[r2SCAN meta-GGA] K3P6N11 (space group No. 213): bulk modulus = 64 GPa
[r2SCAN meta-GGA] CoPd3Cu2 (space group No. 123): cohesive energy = 4.19 eV/atom, density = 10.54 g/cm³
[HSE06 hybrid DFT] monoclinic HfO2, Ti-Ba pair (TiHf–BaHf) (remark: the host may rearrange around Ba_Hf–Ti_Hf(0); the host may rearrange around Ba_Hf(0)): binding energy (positive if they attract) (Ba_Hf(0) + Ti_Hf(0) → Ba_Hf–Ti_Hf(0)) = 1.06 eV
[DFT-LDA] SrCo2Ge2 (space group No. 139) (remark: doubtful: it includes the strain energy of another functional's geometry): formation energy = -0.5 eV/atom
[r2SCAN+rVV10] C6H12N2O3 (space group No. 2): distance to the next valence band = 0.13 eV
[r2SCAN meta-GGA] Mo3Pd4 (space group No. 148): volume = 15 Å³/atom
[r2SCAN+U] Cs2K4Cu2O5 (space group No. 5): formation energy = -1.2 eV/atom
[r2SCAN meta-GGA] TaNbIrPt (space group No. 47): interband ε2 (3 eV) = 19, interband ε2 (5 eV) = 12
[r2SCAN meta-GGA] VP4/ZnO(0001) interface: interface energy = 1.07 J/m²
[DFT (PBEsol)] ordered InP0.25As0.5Sb0.25 (space group No. 25): elastic Debye temperature = 234.9 K
[r2SCAN+rVV10] ordered Cs1.5Li0.5PuS3 (space group No. 12): electron density of states mass = 9.6 m_e, effective density of conduction states at 300 K = 7.5e+20 per cm³, distance to the next conduction band of its spin = 0.03 eV, distance to the conduction bottom of the other spin = 1.30 eV, hole mass = 6.7 m_e, hole density of states mass = 4.2 m_e
[r2SCAN meta-GGA] MnNiRuAl (space group No. 216): bulk modulus = 192 GPa
[TM] ZrTiSi4 (space group Pmma), (110) surface, 7.6 Å film: work function = 4.2 eV
[r2SCAN meta-GGA] Ca2Au3Ge (space group Pmm2): elastic constant (C44) = 20.7 GPa, elastic constant (C55) = 26.6 GPa, elastic constant (C66) = 26.3 GPa
[r2SCAN with HSE06 band edges] LaTmO3 (space group No. 62), Zr on the Tm site (ZrTm) (remark: 4f levels left out): transition level above valence band (-2/-3) = 5.69 eV, transition level below conduction band (-2/-3) = 0.76 eV
[r2SCAN meta-GGA] BiB2O4F (space group No. 145): highest phonon frequency = 1177 cm-1, highest longitudinal phonon frequency at gamma = 1164 cm-1, mean phonon frequency = 542 cm-1, Debye temperature of the mean phonon frequency = 1039 K, widest phonon gap = 62 cm-1, zero point energy = 100.8 meV/atom
[r2SCAN meta-GGA] ErOs2 (space group P63/mmc), (0001) surface, ending in half a plane of Os over Er: surface energy = 2.3 J/m2
[r2SCAN meta-GGA] MgHf4S8 (space group No. 12): plasma frequency = 3.22 eV, rms Fermi velocity = 5.00 ×10⁵ m/s, resistivity times mean free path = 24.6 ×10⁻¹⁶ Ω m², lowest plasma frequency = 0.76 eV, highest plasma frequency = 3.97 eV, resistivity times mean free path along best axis = 16.0 ×10⁻¹⁶ Ω m²
[r2SCAN+D3(BJ)] ScHSSe (space group No. 36): longest distance from S to its first shell of neighbours = 2.619 Å
[r2SCAN+rVV10] Zr2Ni(101)/SrMg2As2(10-11) junction (remark: this method failed a lab check: work of separation): work of separation = 1.63 J/m²
[r2SCAN meta-GGA] RhAs (space group No. 62): plasma frequency = 3.14 eV, rms Fermi velocity = 3.73 ×10⁵ m/s, resistivity times mean free path = 20.9 ×10⁻¹⁶ Ω m², lowest plasma frequency = 2.52 eV, highest plasma frequency = 3.58 eV, resistivity times mean free path along best axis = 16.5 ×10⁻¹⁶ Ω m²
[r2SCAN meta-GGA] Bi2Si3O9 (space group No. 176): thermal expansion at 300 K (a) = 6.8 ppm/K, thermal expansion at 300 K (b) = 6.8 ppm/K, thermal expansion at 300 K (c) = 4.1 ppm/K
[r2SCAN meta-GGA] NiAuIn4 (space group P4/mmm): elastic constant (C11) = 127 GPa, elastic constant (C12) = 58.8 GPa, elastic constant (C13) = 66.2 GPa, elastic constant (C33) = 125 GPa, elastic constant (C44) = 34.8 GPa, elastic constant (C66) = 34.5 GPa
[a hybrid's calculation of manganese's light (HSE06 ΔSCF on r2SCAN+U's structure, scaled to measurement)] MgAl2SiN4 (space group I-42m): energy of Mn²⁺'s emission = 1.944 eV
[r2SCAN meta-GGA] Ta7Nb2Rh2 (space group No. 2): formation energy = -0.2 eV/atom
[r2SCAN meta-GGA] Na5InO4 (space group No. 59): mean Bader charge (Na) = 0.85 e, mean Bader charge (In) = 1.64 e, mean Bader charge (O) = -1.47 e
[r2SCAN+rVV10 shifted to the HSE06 gap] BC9N2Br2Cl5F2 (space group No. 2): calculated onset above band gap = 0.05 eV, onset of direct absorption at 10 per μm = 2.21 eV, direct absorption at 589 nm = 0.00 per μm, efficiency of an ideal solar cell 0.5 μm thick by direct absorption = 18.3 %
[r2SCAN+U] VOF2 (space group No. 1): mean Bader basin volume (V) = 7.0 Å³, mean Bader basin volume (O) = 14.9 Å³, mean Bader basin volume (F) = 13.8 Å³
[r2SCAN+U] AgNiF3 (space group No. 63), at 300 K: cubic forces at classical thermal displacements percent of harmonic = 23, four phonon percent of heat carrying phonons scattering = 18, tunnelling percent of conductivity = 11
[DFT (PBEsol)] Cd4SnS5 (space group I4/mmm), neutral S vacancy (next to 2 Cd and 4 Sn), 50-atom cell: density of states within about 0.4 eV of the Fermi level = 0.107 states/eV per atom
[r2SCAN+U] Mg2TaMoO6 (space group R3): highest mode slope = 3.8 cm-1/GPa, highest mode Gruneisen parameter = 0.88, least Gruneisen parameter of modes from 50 cm-1 = 0.76, bulk modulus = 183 GPa
[r2SCAN meta-GGA] AgAu4Zn5 (space group No. 123): states at the Fermi level per eV per atom of its element (Ag 4d) = 0.034, states at the Fermi level per eV per atom of its element (Au 5d) = 0.053, states at the Fermi level per eV per atom of its element (Zn 3d) = 0.005